DFT results

GW (G0W0 from r²SCAN) gives Rb2LiVO4 [Cmc21] a calculated E_gap of 6.95 eV. Experimentally, it has a band gap of 3.8 eV (orthorhombic Cmc21, powder, UV-vis-NIR diffuse reflectance).
r2SCAN meta-GGA predicts that CuZn13 [C2/m] has a real part of the dielectric function at 633 nm of -34 and an imaginary part of the dielectric constant at a wavelength of 633 nm of 37.
r²SCAN and r²SCAN+rVV10 gives CdAs2 [I4122] (remark: signs depend on the cell's orientation) a Pockels coefficient r41 of -0.41 pm/V.
HSE06 hybrid DFT gives BaAl4O7 [C2/c] (uniaxial strain ε = +2.4% along [001]) a unit-cell parameter a of 13.18 angstrom, a unit-cell edge length b of 9.195 angstrom, a c of 5.752 angstrom, a calculated density of 3.532 g cm⁻³, an average nearest-neighbor distance of 1.825 angstrom and a minimum first-shell coordination distance d_min of Al of 1.722 angstrom.
r²SCAN+rVV10 predicts that FrYbMnSe3 [Cmcm] has a Se 4p-band center vs. EF (occupied states) of -2.22 eV.
RPBE predicts that Ag6Mo10O33 [P-1] (remark: it relaxed far from the starting structure; of the electrons alone, at long wavelengths) has a refr. index of 1.83 and a linear birefringence of 0.178.
r²SCAN+rVV10 gives RbKPdAs [Ama2] a per-atom electron population of the occupied Rb(4p) states of 6.0, a Rb 4p-band center vs. EF (occupied states) of -12.13 eV, a per-atom electron population of the occupied K(3p) states of 6.0, a K 3p-band center vs. EF (occupied states) of -14.99 eV, a per-atom electron population of the occupied Pd(4d) states of 9.4 and a Pd 4d-band center vs. EF (occupied states) of -2.32 eV.
r2SCAN meta-GGA gives CrZr2NbN4 [I-4m2] a total magnetic moment per atom of 0.42 μ_B/atom.
rev-vdW-DF2 predicts that α-SnSe (uniaxial strain ε = -0.75% along [001]) has a cell volume per atom of 27.3 Å³/atom. In the lab, unstrained SnSe (Fm-3m) shows a volume of 27.27 Å³/atom (diffraction).
r²SCAN+rVV10 predicts that melt-quenched amorphous Al21.4Si12.4B3.8O62.5 (remark: a learned potential made the glass) has a mass density (ρ) of 2.679 g cm⁻³, a modulus of elasticity of 102.343 GPa, a cation coordination number (mean) of 4.199, a mean bond length of 1.718 angstrom and a formation energy per atom of -3.024 eV atom⁻¹.
r²SCAN+rVV10 predicts that GeTe2 [C2/c] has a formation energy from the elements of 0.01 eV atom⁻¹.
r2SCAN meta-GGA gives K2MgSi3O8 [P1] a m*_DOS (electrons) of 0.49 m₀, an effective conduction band density of states (300 K) of 8.7e+18 cm⁻³, an energy distance from the lowest conduction band to the next of 2.85 eV, a hole effective mass of 24 m₀, a mh* (DOS) of 22 m₀ and a 300 K effective density of valence-band states NV of 2.5e+21 cm⁻³.
r²SCAN+rVV10 with HSE06 band edges gives the V_In defect in BiInSe3 [R3m] (defect formation energy minimized over growth conditions) (remark: further charges may be stable) an E_form at the VBM (q = +1) of 0.91 eV, an E_form at the VBM (q = 0) of 2.09 eV, an E_form at the VBM (q = -1) of 2.71 eV and an E_form at the VBM (q = -3) of 3.27 eV.
r2SCAN meta-GGA predicts that UIrB3 [P63/mmc] has a U 6d contribution to N(EF) in states per eV per U atom of 0.20, a U 5f contribution to N(EF) in states per eV per U atom of 1.82, an Ir 5d contribution to N(EF) in states per eV per Ir atom of 0.33 and a B 2p contribution to N(EF) in states per eV per B atom of 0.088.
r²SCAN+rVV10 predicts that C2H5O5P [P212121] has a per-atom electron population of the occupied C(2p) states of 2.5, an occupied C 2p band center relative to the valence band maximum of -4.36 eV, a per-atom electron population of the occupied H(1s) states of 0.5, an occupied H 1s band center relative to the valence band maximum of -5.81 eV, a per-atom electron population of the occupied P(3p) states of 1.3 and an occupied P 3p band center relative to the valence band maximum of -5.25 eV.
r²SCAN+rVV10 gives Ba2Sb [Cmcm] a cell volume per atom of 44.6 Å³/atom.
DFT (PBEsol) gives Cu3AuAl4 [P4/mmm] a min. optical phonon freq. at Γ (imag. as negative) of 37.28 cm⁻¹.
r²SCAN+SOC predicts that electrons as charge carriers in CaPtSi3 [I4mm] (remark: The undoped crystal's own electrons and holes change the coefficient by 10 μV/K or more up to 10²¹ per cm³ at 300 K, up to 10²¹ at 600 K and up to 10²¹ at 900 K, and the second set's often at heavier doping and lower temperature too. Those values hang on the overlap, and on giving electrons and holes the same relaxation time) has a S (600 K, doping 1e+18 cm⁻³) of -2 μV/K, a S (600 K, doping 1e+19 cm⁻³) of -2 μV/K, a S (600 K, doping 1e+20 cm⁻³) of -2 μV/K and a S (600 K, doping 1e+21 cm⁻³) of -3 μV/K.
DD-RSH-CAM gives the Y_Ca defect in CaY2ZrO6 [R3] a trap level Et − Ev (0/+1) of 6.85 eV and a trap depth Ec − Et (0/+1) of 0.73 eV.
r²SCAN with HSE06 band edges predicts that Y vacancy in Y2Hf2O5Se2 [I4/mmm] has a trap level Et − Ev (-3/-2) of 0.88 eV and a trap depth Ec − Et (-3/-2) of 2.22 eV.
r²SCAN+SOC gives electrons as charge carriers in BaScF5 [C2/c] (remark: The electrons are so heavy that they may hop rather than move in bands, which the calculation assumes) a S (300 K, doping 1e+18 cm⁻³) of -788 μV/K, a S (300 K, doping 1e+19 cm⁻³) of -590 μV/K, a S (300 K, doping 1e+20 cm⁻³) of -392 μV/K and a S (300 K, doping 1e+21 cm⁻³) of -196 μV/K.
HSE06 hybrid DFT predicts that interstitial Hf in monoclinic HfO2 [P21/c] (remark: further charges may be stable) has a trap level Et − Ev (+3/+4) of 3.16 eV, a trap depth Ec − Et (+3/+4) of 2.55 eV, a trap level Et − Ev (+2/+3) of 3.94 eV, a trap depth Ec − Et (+2/+3) of 1.78 eV, a trap level Et − Ev (+1/+2) of 4.28 eV and a trap depth Ec − Et (+1/+2) of 1.44 eV.
HSE06+SOC gives holes in α-quartz BeF2 (remark: The holes are so heavy that they may hop rather than move in bands, which the calculation assumes) a peak τ-scaled power factor σS²/τ at 300 K of 16 ×10¹⁰ W/(m K² s), a peak τ-scaled power factor σS²/τ at 600 K of 16 ×10¹⁰ W/(m K² s) and a peak τ-scaled power factor σS²/τ at 900 K of 15 ×10¹⁰ W/(m K² s).
HSE06 hybrid DFT gives SrMgPt2Ga4 [Amm2] a density of states within about 0.2 eV of the Fermi energy of 0.271 states/eV per atom.